First-principles data

Calculations on SrCu$_8$As$_4$ in I4/m with r²SCAN yield a N_4d(E$_F$) of Sr in states/(eV·Sr atom) of 0.18, a N_3d(E$_F$) of Cu in states/(eV·Cu atom) of 0.14, a N_4s(E$_F$) of As in states/(eV·As atom) of 0.019 and a N_4p(E$_F$) of As in states/(eV·As atom) of 0.46.
With r²SCAN, we obtain for YGeSb in Cmcm a stiffness coefficient c$_{44}$ of 47.6 GPa, a stiffness coefficient c$_{55}$ of 64.7 GPa and a stiffness coefficient c$_{66}$ of 39.7 GPa.
With r2SCAN+rVV10, we obtain for Al2Se3 in Imm2 a m$_e$* of 0.38 m_e.
Calculations on $\mathrm{V_{S}}$ in Ba$_2$TiS$_4$ in Pnma (Wyckoff 8d, x = 0.17, y = 0.51, z = 0.65, optimal growth conditions for forming this defect) with r2SCAN+rVV10 with HSE06 band edges (remark: further charges may be stable; From another starting structure this defect rearranged the whole cell, so a lower form exists, its energies are upper limits, and its levels may be wrong) yield a formation energy with the Fermi level at midgap of 1.52 eV.
Calculations on ZrS$_3$ in P2$_1$/m with SCAN+rVV10 yield a V/N of 21 A^3/atom.
Calculations on ZrBe$_5$ in P6/mmm with r²SCAN yield an unscreened intraband plasma energy of 3.59 eV, a minimum principal-axis bare plasma energy ħω_p,min of 3.54 eV, a lowest volume plasmon energy E$_p$ of 18.24 eV, a percentage of solar radiation absorbed by an opaque slab of 47 %, a luminous transmittance of a 10 nm thick film of 25 % and a width of the hyperbolic region of 0.00 eV.
In the lab, UP2S7 (Fddd) shows a volume of 25.51 Å³/atom (296 K, diffraction). With r2SCAN+rVV10, we obtain for UP2S7 in Fddd a V/N of 26 A^3/atom.
With r²SCAN, we obtain for Ag$_3$O in P$\bar{3}$1m a mean interband contribution to Im ε between 800 and 2500 nm of 8.6, a mean absorption cross section per unit volume of a small sphere in water at wavelengths from 700 to 1350 nm of 4.5 μm² per μm³ and a mean absorption cross section per unit volume of a small sphere in water at wavelengths from 400 to 700 nm of 14.8 μm² per μm³.
Calculations on cubic ZrO$_2$ with LDA yield a lowest optical phonon frequency at Γ (imaginary shown as negative) of 260.1 cm-1.
Calculations on Hg3Se2S in Cmc21 with r2SCAN+rVV10 yield a stiffness coefficient c$_{11}$ of 73.3 GPa, a stiffness coefficient c$_{12}$ of 49.9 GPa, a stiffness coefficient c$_{13}$ of 42.1 GPa, a stiffness coefficient c$_{22}$ of 71.4 GPa, a stiffness coefficient c$_{23}$ of 42.1 GPa and a stiffness coefficient c$_{33}$ of 85.2 GPa.
Calculations on Ge3SiO8 in P3221 (at 600 K) with r²SCAN yield a wavenumber below which vibrational modes carry 50% of the heat current of 44 cm-1 and a wavenumber below which vibrational modes carry 90% of the heat current of 151 cm-1.
Calculations on a (10$\bar{1}$0)-oriented surface of CaP in P$\bar{6}$2m (Ca-terminated, with 2 P, Ca and Ca$_2$P$_2$ beneath, from the bulk band edges) with r²SCAN yield a surface EA of 2.5 eV.
With r²SCAN, we obtain for Fe$_8$NiPd$_3$ in P4/mmm a maximum local magnetic moment of 3.15 Bohr magnetons, a magnetization of 1.92 T, an absolute spin polarisation at the Fermi level of 65 % and an energy gain of the FM state over the most stable alternative spin configuration of 40 meV per magnetic atom.
With r2SCAN+rVV10 with HSE06 band edges, we obtain for $\mathrm{Se_{i}}$ in LaBi$_3$Se$_6$ in P2$_1$/m (remark: further charges may be stable) a (2-/0) charge transition level above the VBM of 1.17 eV and a (2-/0) charge transition level below the CBM of 0.40 eV.
With r²SCAN, we obtain for Ti$_6$ZnSn in Pm$\bar{3}$ an incompressibility of 112 GPa.
Calculations on PdAu$_2$Sn$_2$ in C2/c with r²SCAN yield an interband contribution to ε$_2$ at 3 eV of 11 and an interband contribution to ε$_2$ at 5 eV of 5.8.